Calculated properties

compound	space group	system	theory	computed Eg [eV]	experiment
In2Ga3As3Sb2	R3m	ε = +1.5% along [0001], all other strain components zero	PBEsol	0.00	-
K4InBrCl4	Cm	-	B3PW91	4.53	-
AgInO(SeO4)	C2/c	-	r²SCAN	1.09	-
Pd4Ni	I4/mmm	-	HISS	0.00	-
Mg0.364Pb0.636S	Fm-3m	substitutionally disordered alloy	HSE06	1.82	-
URuSb	P-62m	-	r²SCAN	0.00	-
Ba3GaO5	I4/mcm	-	HSE06	0.23	-
BaNi6B4	P-3m1	-	r²SCAN	0.00	-
Ca3Pd5Zn2	P4/mbm	-	r²SCAN	0.00	-
Ag2ZnSiS2Se2	C2	-	PBEsol	0.76	-
PbNbO3	Pm-3m	on the lattice of BaNbO3	HSE06	0.00	-
FrLaHgTe3	Cmcm	-	r²SCAN+rVV10	1.41	-
Be23Si5N22	Pm	-	r²SCAN	4.15	-
CsAcF4	P4/mmm	-	HSE06	8.05	-
MoP	P-6m2	-	HSE03	0.00	band gap 0 eV (a metal, no gap)
Rb2CuCrS4	Fddd	-	HSE06	0.95	-
ferroelectric lithium metatantalate	-	under an applied pressure of 10 GPa	r²SCANh	5.42	LiTaO3 (R3c) at ambient pressure: band gap 4.7 eV
Fr3HF2	P-3m1	-	PBEsol	2.43	-
LaIn(AsO4)2	I-4	-	HSE06	3.76	-
FrCu2F6	I41/amd	-	HSE06	0.00	-
MgZnS2	I-42d	[110] axis strained uniaxially by +2%	HISS	4.42	-
LaBi2	Pnma	-	PBEsol	0.00	-
GeSi64	P-43m	-	HSE06	0.00	-
(11-20) Sr2CuO2Br surface	R-3m	d_slab = 6.0 Å	HSE06	2.75	-